DFT results

AM05 run on CsK₂AsO₄ in No. 121, at 10 GPa finished: calculated band gap = 4.4 eV
hybrid DFT (HSE06) run on RbPuNbO₆ in No. 5 finished: calculated band gap = 3.3 eV
DFT (LDA) run on ScAgSe₂ in No. 164, at 1 GPa finished: calculated band gap = 0.3 eV
hybrid DFT (HSE06) run on NaMg₂Br₅ in No. 63 finished: calculated band gap = 4.6 eV
r²SCANh run on K₂LiRhF₆ in No. 225 finished: calculated band gap = 3.8 eV
LC-ωPBE run on CuAu-type copper indium sulfide, -1.5% biaxial strain in the (110) plane finished: calculated band gap = 6.2 eV; vs lab value: unstrained CuInS2 (chalcopyrite, I-42d): band gap = 1.53 eV
revTPSS run on gamma-Ag2WO4 in Fd-3m finished: calculated band gap = 1.5 eV; vs lab value: band gap = 3.21 eV (powder, diffuse reflectance)
DFT (r2SCAN) run on RbHfAsS in No. 14 finished: calculated band gap = 0.6 eV
hybrid DFT (HSE06) run on Ga2S3 in R-3m finished: calculated band gap = 0.9 eV; vs lab value: Ga2S3 (Cc): band gap = 3.2 eV
MS2 run on MoWN₂ in No. 187, 1 + 1 superlattice finished: calculated band gap = 0.0 eV
DFT-PBEsol run on Mg₆TiSe₈ in No. 225 finished: calculated band gap = 0.7 eV
hybrid DFT (HSE06) run on Ba2SrMg2As4 in C2/m finished: calculated band gap = 0.5 eV
r²SCAN+U run on Nd2CoMnO6 in P21/c (remark: 4f levels left out) finished: calculated band gap = 1.7 eV
hybrid DFT (HSE06) run on hafnium nitride bromide in No. 59 finished: calculated band gap = 3.2 eV
hybrid DFT (HSE06) run on PbSn(BO₃)₂ in No. 148 finished: calculated band gap = 5.0 eV
GW (G0W0 from r²SCAN) run on orthorhombic molybdenum hexafluoride, +1.5% uniaxial strain along [001] finished: calculated band gap = 7.6 eV